PtRh2Cu3 (P3m1, No. 156) by GGA-PBEsol => phonon-limited resistivity at 300 K 15.9 μΩ cm
GaPd5Y (P4/mmm, No. 123), using the YPd5Si cell parameters by GGA-PBEsol => phonon-limited resistivity at 300 K 9.8 μΩ cm
AlNiLu (P-62m, No. 189) by r²SCAN => phonon-limited resistivity at 300 K 27.0 μΩ cm
Sc3Ru2Pd (P4/mmm) by r²SCAN => phonon-limited resistivity at 300 K 7.5 μΩ cm
Al3AgSr2 (Cm, No. 8) by r²SCAN => phonon-limited resistivity at 300 K 49.0 μΩ cm
Co2LaB2 (I4/mmm, No. 139) by r²SCAN => phonon-limited resistivity at 300 K 23.4 μΩ cm; vs measured: resistivity = 70 μΩ cm (polycrystal, 300 K, DC four-probe)
Fe5Si (P-3m1) by GGA-PBEsol => phonon-limited resistivity at 300 K 21.0 μΩ cm
FeB-type ZrGe by r²SCAN => phonon-limited resistivity at 300 K 27.0 μΩ cm; vs measured: resistivity = 61.8 μΩ cm (298 K)
bcc Ta, applied [110]–[001] shear of +2.25% by GGA-PBEsol => phonon-limited resistivity at 300 K 12.8 μΩ cm; vs measured: unstrained Ta (Im-3m): resistivity = 13.5 μΩ cm (298 K)
Ir2CaGe2 (I4/mmm, No. 139) by PBEsol + SOC => phonon-limited resistivity at 300 K 17.0 μΩ cm
Bi4Sc5Se (I4/mmm, No. 139) by r²SCAN => phonon-limited resistivity at 300 K 59.0 μΩ cm
Rb2Sb3Te6 (C2/m, No. 12) by r²SCAN => phonon-limited resistivity at 300 K 115.0 μΩ cm
Hf5BN4 (R-3m, No. 166) by r²SCAN => phonon-limited resistivity at 300 K 27.8 μΩ cm
Al2PtLi (Fm-3m, No. 225) by r²SCAN => phonon-limited resistivity at 300 K 6.3 μΩ cm
body-centered cubic V, uniaxially strained by +0.75% along [111] by GGA-PBEsol => phonon-limited resistivity at 300 K 24.5 μΩ cm; vs measured: unstrained V (Im-3m): resistivity = 19.9 μΩ cm (295 K, ideal, residual resistivity subtracted)
IrPt3 (Pm-3m) by GGA-PBEsol => phonon-limited resistivity at 300 K 8.0 μΩ cm
HfSb (P2_13, No. 198) by PBEsol + SOC => phonon-limited resistivity at 300 K 21.0 μΩ cm
TaHf2CN (R3m, No. 160) by GGA-PBEsol => phonon-limited resistivity at 300 K 31.4 μΩ cm
Pd5CaAs2 (Immm, No. 71) by r²SCAN => phonon-limited resistivity at 300 K 74.0 μΩ cm
Ga3Y4Al (P4/mmm, No. 123) by GGA-PBEsol => phonon-limited resistivity at 300 K 21.5 μΩ cm
TiHfSi (Fmmm, No. 69) by GGA-PBEsol => phonon-limited resistivity at 300 K 27.2 μΩ cm
Al3CuLa3Si2 (P-62m, No. 189) by GGA-PBEsol => phonon-limited resistivity at 300 K 86.5 μΩ cm
AlCu2Ni (I4/mmm, No. 139) by r²SCAN => phonon-limited resistivity at 300 K 6.3 μΩ cm
MoN (R3m, No. 160) by GGA-PBEsol => phonon-limited resistivity at 300 K 19.0 μΩ cm